DFT-PBEsol gives tetragonal intermetallic Nb3Au (P4/mmm) a density of states within about 0.4 eV of the Fermi level of 0.898 states/eV per atom.
Experiment gives CrPt3 (Pm-3m) an ordered moment of 2.88 μB (for Cr, polarized neutron diffraction). vdW-DF-cx predicts that L12-ordered CrPt3 has a density of states within about 0.4 eV of the Fermi level of 1.105 states/eV per atom, a spin polarisation near the Fermi level of 57.39 % and a largest spin moment on one atom of 2.814 μB.
DFT-r2SCAN gives monoclinic titanium oxide Ti8O9 (C2/m) (no spin) a density of 5.22 g/cm³, a cohesive energy of 6.46 eV/atom and a states at Fermi level of 0.38 per eV per atom.
DFT-r2SCAN predicts that ZnAu2O4 (I41/amd) (at 600 K) has a lattice thermal conductivity within one 100 nm grain (a) of 5.2 W/(m K), a lattice thermal conductivity within one 100 nm grain (b) of 5.2 W/(m K) and a lattice thermal conductivity within one 100 nm grain (c) of 0.72 W/(m K).
DFT-r2SCAN gives Ca3Ga2P4 (Pnnm) an elastic constant (C44) of 56.6 GPa, an elastic constant (C55) of 45.0 GPa and an elastic constant (C66) of 33.4 GPa.
r2SCAN + spin-orbit coupling predicts that positive charge carriers (holes) in orthorhombic sodium platinum oxide Na2PtO2 (Immm) has a Seebeck coefficient at 900 K (doping 1e+18 per cm³) of 876 μV/K, a Seebeck coefficient at 900 K (doping 1e+19 per cm³) of 677 μV/K, a Seebeck coefficient at 900 K (doping 1e+20 per cm³) of 479 μV/K and a Seebeck coefficient at 900 K (doping 1e+21 per cm³) of 280 μV/K.
DFT-r2SCAN predicts that orthorhombic intermetallic BaSrPt2Sn4 (Amm2) has a mean Bader charge (Ba) of 1.23 e, a mean Bader charge (Sr) of 1.40 e, a mean Bader charge (Pt) of -1.40 e and a mean Bader charge (Sn) of 0.04 e.
DFT-r2SCAN predicts that monoclinic bismuth iridium sulfide BiIr4S8 (C2/m) has an elastic constant (C44) of 58.1 GPa, an elastic constant (C55) of 74.5 GPa, an elastic constant (C66) of 51.4 GPa, an elastic constant (C15) of 36.9 GPa, an elastic constant (C25) of 18.8 GPa and an elastic constant (C35) of 11.5 GPa.